First-principles data

With HSE06, we obtain for Na diffusing interstitially in garnet YAG (q = +1) (remark: this method missed its lab check) a [1 -1 1] migration barrier of 0.45 eV.
With r2SCAN+rVV10 with HSE06 band edges, we obtain for Mg vacancy in Na14Mg2Te9 (P-3) (remark: further charges may be stable) a number of unpaired spins in charge state +2 of 0.00, a number of unpaired spins in charge state -1 of 1 and a number of unpaired spins in charge state -2 of 0.00.
Calculations on triclinic Li5Ti2V3O10 (P-1, #2) with r2SCAN+U yield an atomic volume of 9.1 Å3/atom.
With HSE06, we obtain for KBaUBr6 (P-31c) a calculated bandgap energy of 3.20 eV.
Calculations on monoclinic Al3NTe3 (Cm, #8) with r2SCAN+rVV10 yield a ΔH_f of -0.75 eV/atom.
Calculations on orthorhombic TlAu2InTe4 (I222, #23) (temperature: 600, bands: hse06, carriers: holes, doping: 19) with strained cells' levels (r2SCAN, without spin-orbit coupling) yield a hole deformation potential of 1.7 eV.
Calculations on hexagonal hafnium diboride with r2SCAN yield a resistivity–mean free path product along the worst axis of 23.3 ×10⁻¹⁶ Ω m².
With r2SCAN, we obtain for monoclinic Li2MgCdHfO5 (Cm, #8) a bulk modulus B_0 of 129 GPa.
With r2SCAN, we obtain for triclinic Ta3NbO6 (P-1, #2) (+1.2% uniaxial strain along [100]) a calculated bandgap energy of 0.56 eV.
Calculations on tetragonal PbHfN2 (P4/nmm, #129) with MS2 yield a ΔH_f of -0.68 eV/atom.
Calculations on orthorhombic CrBON (Pmc2_1, #26) with r2SCAN shifted to the HSE06 gap yield a refractive index n_a at 589 nm of 3.24, a n (E ∥ b, λ = 589 nm) of 2.79 and a refractive index at 589 nm for light polarized along c of 3.24.
Calculations on trigonal TiSi2C3 (P3m1, #156) (at 15 GPa) with r2SCAN yield a cell length a of 3.084 Å, a unit-cell parameter c of 15.34 Å, a mass per unit volume of 3.682 g/cm3, a mean nearest-neighbour distance of 1.877 Å, a smallest first-neighbour distance of silicon of 1.822 Å and a maximum first-shell Si–neighbour separation r_max of 1.878 Å.
With r2SCAN+U, we obtain for KCuNb3O9 (Pnc2) (remark: the magnetic order is undecided) a magnetization M of 0.04 μB/atom.
With r2SCAN+rVV10 shifted to the HSE06 gap, we obtain for triclinic C7H13EuN2O12 (P-1, #2) a refractive index at 589 nm normal to the ab plane of 1.56, a n (λ = 589 nm, E at 22° to a) of 1.72 and a n(589 nm) at 45° from the b axis of 1.79.
Calculations on n-type carriers in triclinic Ca2(Se2O5)(SeO3) (P-1, #2) with r2SCAN+SOC yield a maximum power factor divided by relaxation time at 300 K of 9.8 ×10¹⁰ W/(m K² s), a maximum power factor divided by relaxation time at 600 K of 14 ×10¹⁰ W/(m K² s) and a maximum power factor divided by relaxation time at 900 K of 13 ×10¹⁰ W/(m K² s).
With r2SCAN+U+rVV10, we obtain for monoclinic nickel tetrafluoride (C2/m, #12) an energy above the convex hull of 140 meV atom⁻¹ and a mass per unit volume of 3.62 g/cm3.
Calculations on tetragonal VPd6Ga (P4/mmm, #123) with r2SCAN yield a magnetization M of 0.00 μB/atom.
With r2SCAN+rVV10, we obtain for orthorhombic Ba3TiP3 (Cmce, #64) a distance between the nearest titanium and phosphorus atoms of 2.41 Å and a distance between the nearest barium and phosphorus atoms of 3.18 Å.
Calculations on cubic Pu(BH4)3 (Fm-3c, #226) with r2SCAN yield a magnetization M of 0.00 μB/atom.
Calculations on orthorhombic CsNa2BO3 (Pmmn, #59) with r2SCAN yield a B/G of 2.10, a longitudinal sound velocity v_L of 4.74 km s⁻¹, a transverse sound velocity of 2.56 km s⁻¹, a mean sound velocity v_m of 2.85 km s⁻¹, a θ_D of 350 K and a κ_min of 0.93 W/mK.
With r2SCAN, we obtain for orthorhombic Ti2WGe6 (C222, #21) a plasma frequency of 3.53 eV, an rms electron group velocity at E_F of 5.31 ×10⁵ m/s, a ρ_0λ product of 22.7 ×10⁻¹⁶ Ω m², a lowest free-carrier plasma energy of 3.29 eV, a largest principal value of ω_p of 3.81 eV and a resistivity × MFP along the best axis of 22.2 ×10⁻¹⁶ Ω m².
With r2SCAN+rVV10, we obtain for hexagonal La3MnAlSe7 (P6_3, #173) (at 300 K) a κ_L along a in a single 100 nm grain of 0.77 W/mK, a b-axis κ_ph within one 100 nm crystallite of 0.77 W/mK and an intragrain lattice thermal conductivity along c for a grain size of 100 nm of 1.2 W/mK.
Calculations on rhombohedral LiSn3I8 (R-3m, #166) with r2SCAN+rVV10 yield a density of states at the Fermi energy of 0.74 per eV per atom.
With r2SCAN, we obtain for orthorhombic Sr2BN2H (Pnma, #62) a boron 2p occupation number per atom of 1.6, a normalized first moment of the occupied B 2p projected density of states about the VBM of -2.96 eV, a nitrogen 2p occupation number per atom of 4.4, a normalized first moment of the occupied N 2p projected density of states about the VBM of -2.12 eV, a hydrogen 1s occupation number per atom of 1.6 and a normalized first moment of the occupied H 1s projected density of states about the VBM of -1.74 eV.
Calculations on triclinic C20H20CdN2O8 (P-1, #2) with HSE06 yield a calculated E_g (monolayer) of 2.83 eV.
With r2SCAN, we obtain for monoclinic NaAlAs2O7 (P2_1/c, #14) a hole eff. mass (c direction) of 2.6 mₑ and a hole effective mass along b of 6.6 mₑ.
Calculations on BaLaGa3O7 (Cmm2) with r2SCAN yield a B/G of 2.36, a longitudinal sound velocity v_L of 5.48 km s⁻¹, a transverse sound velocity of 2.85 km s⁻¹, a mean sound velocity v_m of 3.19 km s⁻¹, a θ_D of 384 K and a κ_min of 1.0 W/mK.
With r2SCAN+rVV10, we obtain for monoclinic Sn4SiO10 (P2_1, #4) an atomic volume of 11.8 Å3/atom.
Calculations on triclinic C12H7Cl4NO2S (P-1, #2) with r2SCAN+rVV10 yield a mean Bader charge on carbon atoms of 0.06 e, a mean Bader charge on hydrogen atoms of 0.17 e, a mean Bader charge on oxygen atoms of -1.38 e, a mean Bader charge on nitrogen atoms of -1.50 e, a mean Bader charge on sulfur atoms of 3.22 e and a mean Bader charge on chlorine atoms of -0.23 e.
With r2SCAN+U+rVV10, we obtain for magnesium oxide an atomic volume of 9.2 Å3/atom. When MgO (Fm-3m) is measured, the volume is 9.31 Å³/atom (296 K, diffraction).
Calculations on monoclinic Sr2Pd2Ga3 (C2/m, #12) with r2SCAN yield a 46 component of the elastic stiffness tensor in Voigt notation of 3.7 GPa.
Calculations on RbTmS2(0001) [R-3m] covered by Ta(111) [Im-3m], fit 2 with r2SCAN+rVV10 yield a minimum interfacial distance of 3.78 Å and an interface dipole potential step ΔV of 2.17 eV.